Computed values

hexagonal CaAg2Al3 (P6/mmm, no. 191) by r²SCAN -> interband imaginary permittivity ε″ at 0.5 eV 40, interband imaginary permittivity ε″ at 0.75 eV 15, interband imaginary permittivity ε″ at 1 eV 16, interband imaginary permittivity ε″ at 1.25 eV 27, interband imaginary permittivity ε″ at 1.5 eV 35, interband imaginary permittivity ε″ at 2 eV 18
orthorhombic CaSc2O4 (Cmcm, no. 63), Ca self-interstitial (Ca_i), at the chemical potential limit most favorable to the defect by r2SCAN with HSE06 band edges (remark: further charges may be stable) -> formation energy at the VBM for charge state +2 -3.38 eV, formation energy at the VBM for charge state 0 5.44 eV
hexagonal Ca3AuAl3Sn2 (P-62m, no. 189) by r²SCAN -> mean Bader basin volume V_Bader of Ca 14.1 Å3, mean Bader basin volume V_Bader of Au 36.9 Å3, mean Bader basin volume V_Bader of Al 16.4 Å3, mean Bader basin volume V_Bader of Sn 39.4 Å3
hexagonal NaBa3RuIrO9 (P63mc, no. 186) by r²SCAN -> computed Eg 0.65 eV
HfVP (Pnma), (101) surface by r²SCAN -> γ_surf 2.37 J/m2
spinel MgSc2Se4 (Fd-3m), electrons by HSE06 + SOC -> 900 K Seebeck coefficient when doped to 1e+18 carriers per cubic centimeter -569 μV/K, 900 K Seebeck coefficient when doped to 1e+19 carriers per cubic centimeter -373 μV/K, 900 K Seebeck coefficient when doped to 1e+20 carriers per cubic centimeter -202 μV/K, 900 K Seebeck coefficient when doped to 1e+21 carriers per cubic centimeter -109 μV/K
tetragonal Ba2Bi (P4/nmm, no. 129) by HSE -> highest Ba on-site moment magnitude within atom-centered spheres 0.25 μ_B
β-Si3N4 (P63/m), Si on N's site next to interstitial O by HSE (remark: Si_N–O_i(+1) can rearrange into a lower defect; the host may rearrange around Si_N–O_i(+1); Si_N–O_i can rearrange into a lower defect) -> metastable E(+1/+2) - E_VBM 0.84 eV, metastable E_CBM - E(+1/+2) 4.94 eV, metastable E(0/+1) - E_VBM 2.41 eV, metastable E_CBM - E(0/+1) 3.37 eV
tetragonal BaAl2Te4 (P4/nbm, no. 125), Te-on-Al antisite (TeAl), Wyck. 2d, x/a = 0.75, y/b = 0.25, z/c = 0.5 by r2SCAN+rVV10 with HSE06 band edges -> E(+1/+2) - E_VBM 0.06 eV, E_CBM - E(+1/+2) 2.19 eV, E(0/+1) - E_VBM 1.13 eV, E_CBM - E(0/+1) 1.12 eV, E(−1/0) - E_VBM 1.57 eV, E_CBM - E(−1/0) 0.68 eV
orthorhombic FeHf2F11 (Ibam, no. 72) by r2SCAN+U -> volume 13.4 Å3/atom
L12 TiCo3 (Pm-3m, no. 221) by SOGGA -> near-Fermi-level density of states (DOS, window half-width ≈ 0.4 eV) 1.250 states/eV per atom, spin polarization near the Fermi level -42.68 %, maximum atom-resolved spin moment 0.933 μ_B
hexagonal HfN (P63/mmc, no. 194) by r²SCAN -> real relative permittivity (n² − k²) at 633 nm -8.5, imaginary part of the dielectric constant at a wavelength of 633 nm 33
orthorhombic Ba3GaGe3 (Imm2, no. 44) by r²SCAN -> resistivity at 300 K with current parallel to a 56 μΩ cm, b-axis resistivity at 300 K 210 μΩ cm, c-axis resistivity at 300 K 1000 μΩ cm
monoclinic Sr2Ti6O11N2 (Cm, no. 8), CB electrons by r2SCAN + SOC -> 600 K Seebeck coefficient when doped to 1e+18 carriers per cubic centimeter -731 μV/K, 600 K Seebeck coefficient when doped to 1e+19 carriers per cubic centimeter -532 μV/K, 600 K Seebeck coefficient when doped to 1e+20 carriers per cubic centimeter -333 μV/K, 600 K Seebeck coefficient when doped to 1e+21 carriers per cubic centimeter -136 μV/K
trigonal Ac2SiCl2 (P-3m1, no. 164) by r2SCAN+rVV10 -> hydrostatic pressure coefficient of the energy gap -9.8 meV/GPa, computed slope of Eg versus the natural logarithm of volume 0.49 eV, computed logarithmic volume derivative of the minimum direct bandgap 0.87 eV, bulk modulus 49.9 GPa
InGa3Se4Te2 (Cm) by evGW@r2SCAN -> computed Eg 1.92 eV
stillwellite-type PbBPO5, valence-band holes by r2SCAN + SOC -> maximum S²σ/τ at 300 K 15 ×10¹⁰ W/(m K² s), maximum S²σ/τ at 600 K 17 ×10¹⁰ W/(m K² s), maximum S²σ/τ at 900 K 19 ×10¹⁰ W/(m K² s)
Fm-3m MgO(100) on R-3m LiRhO2(10-14) by r2SCAN+rVV10 -> work of separation W_sep 2.77 J/m2, shortest interfacial contact distance 2.07 Å, dipole potential step across the interface -0.725 eV
rhodium(111)/wurtzite-structured aluminum nitride (10−10) by r2SCAN+rVV10 -> vertical distance across the interface 2.10 Å
tetragonal HgZn3Se4 (P-4m2, no. 115) by r²SCAN -> electron band mass 0.09 m_0
LaY3Cu4 (P4/mmm) by r²SCAN -> bulk elastic modulus 69 GPa
tetragonal K4SiSe4 (P42/nmc, no. 137) by r2SCAN+rVV10 -> electron density-of-states effective mass 0.36 m_0, 300 K effective density of conduction-band states NC 5.5e+18 per cm³, splitting between the lowest and second-lowest conduction bands 0.20 eV, hole mass 5.4 m_0, density-of-states mass md* for holes 5.3 m_0, effective density of states for holes at T = 300 K 3e+20 per cm³
monoclinic RbBeCl3 (C2/m, no. 12) by r2SCAN+rVV10 -> 4p-projected electron count per Rb site in the occupied bands 6.0, VBM-referenced center of mass of the occupied Rb 4p partial DOS -8.31 eV, 3p-projected electron count per Cl site in the occupied bands 5.5, VBM-referenced center of mass of the occupied Cl 3p partial DOS -1.29 eV
hexagonal YNi3Ga2 (P-62m, no. 189) by r²SCAN -> Drude plasma energy ħΩ_p 3.13 eV, RMS Fermi velocity 3.12 ×10⁵ m/s, product of electrical resistivity ρ and carrier mean free path λ 17.4 ×10⁻¹⁶ Ω m², minimum unscreened plasma frequency 2.91 eV, largest intraband plasma frequency 3.51 eV, resistivity scaling figure of merit ρλ for the best axis 12.2 ×10⁻¹⁶ Ω m²
hexagonal beryllium oxide (11-20) with a rhombohedral germanium telluride (11-20) overlayer by r2SCAN+rVV10 with HSE06 band edges -> valence band offset of GeTe with respect to BeO 3.77 eV, conduction band offset of GeTe with respect to BeO -5.12 eV
orthorhombic KMg4(PO4)3 (Pnnm, no. 58) by r²SCAN -> me*[100] 0.49 m_0, electron effective mass along c 0.49 m_0, electron effective mass along the b axis 0.53 m_0
monoclinic C7H12Cl6N6O6 (C2, no. 5), at 2 GPa by r2SCAN+D3(BJ) -> cell length a 16.40 Å, b 8.408 Å, unit-cell edge length c 5.770 Å, ρ 2.054 g/cm³, average nearest-neighbor distance 1.235 Å, shortest bond length from C to its first coordination sphere 1.236 Å [measured: C7H12Cl6N6O6 (C2): a = 17.865, b = 8.465, c = 6.117 Å (single crystal, 295 K, single-crystal X-ray diffraction, on the paper's own axes)]
tetragonal WFe5Si4 (P4/mmm, no. 123) by r²SCAN -> C11 457 GPa, C12 96.2 GPa, C13 154 GPa, C33 468 GPa, C44 152 GPa, C66 130 GPa
melilite-type Sr2MgGe2O7 by r²SCAN -> volume 14.8 Å3/atom
hexagonal BaAl2Fe2O7 (P63/m, no. 176), at 4.5 GPa by r²SCAN -> electron band mass 3.68 m_0
Pd2Pt4Bi (C2/m) by r²SCAN -> volume 16.4 Å3/atom
Ag2CO3 (P21/m) by r2SCAN+rVV10 -> G 19 GPa, modulus of elasticity 52 GPa